Calculations on Hf2Ir2PbBi (P-4m2) with DFT (r2SCAN) yield a density of 14.53 g/cm³, an energy above competing phases of 105 meV/atom, a cohesive energy of 5.94 eV/atom and a states at Fermi level of 0.78 per eV per atom.
Experimentally, unstrained TiAl (phase not stated) has a resistivity of 48.5 μΩ cm (fused sample). With DFT-PBEsol, we obtain for gamma-titanium monoaluminide (ε_biax = +3% in the (001) plane, all other strains zero) a phonon-limited resistivity at 300 K of 22 μΩ cm.
Calculations on orthorhombic Bi4Pd4Zr3 (No. 38) with r2SCAN with spin-orbit coupling yield a share of the conduction edge's spins on one axis in r2SCAN of 52 %, a spin splitting at the conduction edge in r2SCAN of 23 meV, a share of the valence edge's spins on one axis in r2SCAN of 92 %, a spin splitting at the valence edge in r2SCAN of 8 meV and a Rashba coefficient of the conduction edge in r2SCAN of 0.64 eV Å.
Calculations on rhombohedral ZrSrN2 (No. 166) with r2SCAN+rVV10 yield a volume of 14 Å³/atom.
With HSE06@PBE, we obtain for Ga3P2As (P3m1) (+1.5% shear strain between [11-20] and [0001]) a calculated band gap of 2.0 eV.
With r2SCAN+rVV10, we obtain for tetragonal RbCl5 (No. 139) an energy of formation of -0.9 eV/atom.
Calculations on trigonal Mg2SrSb2 (No. 164) ((0001) in-plane biaxial strain of -2%) with DFT-PBEsol yield a lowest optical phonon at the zone centre (negative if imaginary) of 76.40 cm⁻¹, a mean lattice thermal conductivity at 300 K of 6.691 W/(m K), a lattice thermal conductivity across the c axis at 300 K of 6.502 W/(m K), a lattice thermal conductivity along the c axis at 300 K of 7.071 W/(m K) and a mean lattice thermal conductivity at 300 K with a single isotope of each element of 6.791 W/(m K).
With DFT (r2SCAN), we obtain for orthorhombic RhAsS (No. 29) an energy of formation of -0.7 eV/atom.
In the lab, Al2PtLi (Fm-3m) shows a volume of 13.44 Å³/atom (diffraction). With RPBE, we obtain for cubic Al2PtLi (No. 225) (compare: mixture) a volume in RPBE of 14.40 Å³ per atom and a formation energy in RPBE of -0.802 eV per atom.
Calculations on rhombohedral MoAlLi2O4 (No. 166) with hybrid DFT (HSE06) yield a density of 4.98 g/cm³.
With DFT (r2SCAN), we obtain for CsNb2S4 (P-6m2) a volume of 25 Å³/atom.
Calculations on orthorhombic aluminium antimonate (No. 30) with hybrid DFT (HSE06) yield a volume of 10 Å³/atom.